Simulation summary

| Crystal | Space group | System | Method | Remark | Result | experimental value |
|---|---|---|---|---|---|---|
| Nb2RuAu | P4/mmm | - | r²SCAN | - | permittivity at 633 nm (ε1) -4.8; permittivity at 633 nm (ε2) 33 | - |
| Y4Ga2O9 | P2_1/c | at 600 K | r²SCAN | - | lattice thermal conductivity within one 100 nm grain (a) 1.6 W/(m K); lattice thermal conductivity within one 100 nm grain (b) 1.5 W/(m K); lattice thermal conductivity within one 100 nm grain (c) 1.4 W/(m K) | - |
| GaTiN | Cmce | - | r²SCAN | - | magnetic moment 0.0 μB/atom | - |
| AcZn2VN4 | I-42m | - | r²SCAN | - | calculated least direct gap with spin-orbit coupling 1.80 eV | - |
| Sr2ZrPt4Sn3 | P-4m2 | - | r²SCAN | - | resistivity times mean free path along worst axis 71.2 ×10⁻¹⁶ Ω m² | - |
| amorphous Nb2O5/SiO2/La2O3-doped TiO2 (11.4 mol% Nb2O5, 6.9 mol% SiO2 and 2.9 mol% La2O3) | - | - | r2SCAN+rVV10 | a learned potential made the glass; this method failed its lab check; its conductivities tend to be low | Allen-Feldman thermal conductivity (600 K) 1.20 W/(m K) | - |
| C40 TiSi2 | P6222 | +2% biaxial strain in the (10-10) plane | PET-MAD-S 1.6 (machine-learned potential) | - | volume 14 Å³/atom | unstrained TiSi2 (Fddd): volume = 14.14 Å³/atom (diffraction) |
| Ta5Mo2 | C2/m | - | r²SCAN | - | volume 17 Å³/atom | - |
| RbGaHf2O6 | P4/mmm | at 7.5 GPa | HSE06@PBE | - | calculated smallest direct gap 3.434 eV | - |
| CoNi2 | C2/m | - | r²SCAN | - | magnetic moment 1.1 μB/atom | - |
| InAs0.25P0.75/In0.6875Al0.1875Ga0.125As0.0625P0.9375 on InAs0.25P0.75(001) | - | - | HSE06 + SOC | - | electron barrier from the first layer into the second 0.334 eV; hole barrier from the first layer into the second 0.0616 eV; calculated first layer's gap 1.08 eV; calculated second layer's gap 1.48 eV | - |
| MgRh2In2 | Imma | - | r²SCAN | - | colour CIELAB (L*) 73; colour CIELAB (a*) 6; colour CIELAB (b*) 6; colour CIELAB (C*) 8 | - |